Simulation summary

Calculations on La2RhPt (P21/m) with DFT-r2SCAN yield a DOS at E_F of 0.53 per eV per atom.

Calculations on KSn2VBr8 (potassium tin vanadium bromide) (P-1, No. 2) with r²SCAN+U+rVV10 yield a calculated electronic band gap of 1.3 eV.

Calculations on KBiHgBr6 (potassium bismuth mercury bromide) (P312, No. 149) with r²SCAN+rVV10 yield a distance to the convex hull of 36 meV atom⁻¹, an E_coh of 2.43 eV atom⁻¹, a ρ of 4.85 g/cm³ and a heat of formation with spin-orbit effects included of -0.923 eV atom⁻¹.

Calculations on Y3InO6 (yttrium indium oxide) (R-3, No. 148) with an estimate of Ce³⁺'s light (r²SCAN+U ΔSCF and a learned potential's force constants, scaled to measurement) yield a predicted energy of the 5d–4f luminescence of Ce³⁺ of 3.00 eV.

With r²SCAN with HSE06 band edges, we obtain for Mn at the In position in spinel AgIn5S8 (on the 16e position, fractional coordinates 0.63, 0.63, 0.63) a zero-phonon energy for hole capture at a centre of charge 0 of 0.73 eV.

With r²SCAN+rVV10, we obtain for Cs2NaPuAt6 (Fm-3m, No. 225) a magnetic moment of 0.5 Bohr magnetons per atom.

With PBE0, we obtain for an oxygen divacancy in Si2N2O (Cmc2_1, No. 36) (remark: v_O–v_O(+4) may not be converged) a binding energy of the complex ((Va(O)–Va(O))^•••• from Va(O)^•• + Va(O)^••, energy released on pairing) of -1.83 eV.

With the study of adsorption in HSE06+D4 (starting from r²SCAN's structures), we obtain for the (110) surface of zinc-blende GaP (F-43m) a ΔE_O* (HSE06+D4) of 0.90 eV, a ΔE_S* (HSE06+D4) of -0.19 eV and a HSE06-D4 adsorption energy of O relative to that of S of 1.089 eV.

Calculations on the Y-Pd-Au compound YPd5Au2 (I4/mmm, No. 139) with DFT-r2SCAN yield a free-carrier plasma energy without interband screening of 3.97 eV, a plasmonic quality factor −ε_1/ε_2 at 633 nm of 0.20, a fraction of incident sunlight absorbed by an opaque specimen of 40 %, a luminous transmittance of a 10 nm thick film of 24 %, a spectral extent of optical hyperbolicity of 0.00 eV and an average interband ε₂ between 800 and 2500 nm of 42.

Calculations on Sr3FeN3 (strontium iron nitride) (Cmcm, No. 63) (at T = 300 K) with DFT-r2SCAN yield a phononic part of the thermal conductivity for heat flow along the crystallographic a axis of 3.2 W/mK, a phonon thermal conductivity along b of 3.9 W/mK and a lattice part of the thermal conductivity along c of 4.8 W/mK.

Calculations on ZnO (zinc oxide) (I4/m, No. 87) with DFT-r2SCAN yield a NN Zn–O separation of 1.90 angstrom.

When WSi2 (I4/mmm) is measured, the formation enthalpy is -92 kJ/mol (MoSi2-type, C11b, 298 K). With MS2, we obtain for tetragonal WSi2 a heat of formation of -0.2 eV atom⁻¹.

Calculations on BeZn5Se6 (P3m1) with DFT-PBEsol yield a volume per atom of 21 Å³ per atom.

Calculations on the Y-Ni-Cu compound Y4NiCu3 (Pm, No. 6) with DFT-r2SCAN yield a ρλ product along the least favorable axis of 24.8 ×10⁻¹⁶ Ω m².

As measured, K2PtCl6 (Fm-3m) has a volume of 24.95 Å³/atom (8 K, diffraction). With r²SCAN+rVV10, we obtain for K2PtCl6 (potassium platinum chloride) (I4/m, No. 87) a volume per atom of 25 Å³ per atom.

Calculations on Sc2VNi9 (P4/mmm) with DFT-r2SCAN yield an optical absorption per unit volume of a small spherical particle in water between 400 and 700 nm of 9.1 μm²/μm³ and an optical absorption per unit volume of a small spherical particle in water between 700 and 1350 nm of 2.6 μm²/μm³.

With DFT-r2SCAN, we obtain for the Mg-Ti-In compound Mg2TiIn4 (I4/mmm, No. 139) (remark: metallic, and in good metals electrons carry most of the heat) a bulk modulus divided by modulus of rigidity of 1.72, a v_l of 4.34 km/s, a sound velocity v_T (shear mode) of 2.48 km/s, a mean acoustic wave velocity of 2.76 km/s, a Debye characteristic temperature of 290 K and a minimum lattice thermal conductivity κ_min of 0.65 W/mK.

Calculations on the Sr-Pt-Al compound Sr3Pt4Al4 (I-43m, No. 217) with DFT-r2SCAN yield a Pt 5d PDOS per atom integrated over occupied states of 9.3, a normalized first moment of the occupied Pt 5d projected density of states about E_F of -3.35 eV, an Al 3p PDOS per atom integrated over occupied states of 2.3 and a normalized first moment of the occupied Al 3p projected density of states about E_F of -3.28 eV.

Calculations on CaIrP (calcium iridium phosphide) (Pmc2_1, No. 26) with PET-OMat-S (machine-learned potential) yield an elastic-constant Debye temperature T_D of 275.6 K.

With r²SCAN+DMFT at 600 K with a fixed double counting, paramagnetic, we obtain for the Fe-Pd-Au compound FePd2Au (P4/mmm, No. 123) (double counting: fixed, bands: r2scan, kelvin: 600) an E_g (DMFT, paramagnetic) of 0.0 eV, a largest persistent on-site moment along one axis in the paramagnetic DMFT solution of 2.99 μB and a largest instantaneous local magnetic moment along one axis from DMFT of 3.10 μB.

With DFT-HSE06, we obtain for S at the F position in BaCa2(CO3)2F2 (Cmcm, No. 63) a (0/-) charge transition level above the VBM of 3.06 eV and a (0/-) charge transition level below the CBM of 3.72 eV.

With r²SCAN+rVV10, we obtain for antiperovskite Y3AlC a bulk modulus B of 85 GPa.

With r²SCAN with HSE06 band edges, we obtain for Cu vacancy in monoclinic Cu2SiS3 (Cc) (site 4a at 0 0.09 0, in the growth that favours it most) an E_form (E_F at midgap) of -0.01 eV.

Calculations on PbNiPuO6 (lead nickel plutonium oxide) (P-31c, No. 163) with r²SCAN+U yield a largest sphere-integrated spin magnetisation of 2.16 μB.

Calculations on the (110) face of Mn-Co-Sn compound Mn2CoSn3 (Cmmm, No. 65) (half a layer of MnSn termination above Sn) with DFT-r2SCAN yield a mean of the two principal surface stresses (tension positive) of 1.5 N/m.

With r²SCAN+rVV10, we obtain for amorphous Sb17Ge9Se64Te10 (remark: a learned potential made the glass) a mass density of 4.86 g/cm³.

With r²SCAN+rVV10, we obtain for glassy (SiO2)0.795(Na2O)0.205 (remark: a learned potential made the glass) a high-frequency dielectric constant of 2.20 and a static dielectric constant ε_0 of 5.59.

Calculations on C3H10Cl2N2Pd (Pbcm) with r²SCAN+rVV10 yield a mean Bader atomic volume of nitrogen of 11.4 Å3, a mean Bader atomic volume of hydrogen of 5.2 Å3, a mean Bader atomic volume of palladium of 18.4 Å3, a mean Bader atomic volume of carbon of 8.0 Å3 and a mean Bader atomic volume of chlorine of 30.6 Å3.

With DFT-r2SCAN, we obtain for TaAlB (tantalum aluminum boride) (Cmcm, No. 63) an unsigned quadrupole coupling constant (QCC) of Al of 3.14 MHz, a highest-frequency Al NQR line of 0.909 MHz, a V_zz at the B nucleus of 0.45 ×10²¹ V/m², a η of the EFG at B of 0.75, an unsigned quadrupole coupling constant (QCC) of B of 0.446 MHz and a highest-frequency B NQR line of 0.243 MHz.

Calculations on Tl4SnS4 (P21/c) with r²SCAN+rVV10 yield a mean Bader atomic volume of thallium of 29.2 Å3, a mean Bader atomic volume of tin of 18.1 Å3 and a mean Bader atomic volume of sulfur of 29.8 Å3.

Calculations on BaPdO3 (barium palladium oxide) (C2/m, No. 12) with DFT-r2SCAN yield an electron DOS effective mass of 4.9 mₑ, an effective density of states for electrons at T = 300 K of 2.8e+20 per cm³, a CB1–CB2 separation of 0.09 eV, a valence-band hole effective mass of 3.3 mₑ, a DOS effective mass m*_DOS (holes) of 7.9 mₑ and a VB effective density of states at 300 K of 5.6e+20 per cm³.

Calculations on the junction between Ge0.28125Si0.71875 and Ge on a (001) Ge substrate with HSE06 + SOC yield an E_c(Ge) - E_c(Ge0.28125Si0.71875) of 0.546 eV, an E_v(Ge0.28125Si0.71875) - E_v(Ge) of -0.386 eV, a calculated E_g(Ge0.28125Si0.71875) of 0.556 eV and a calculated E_g(Ge) of 0.716 eV.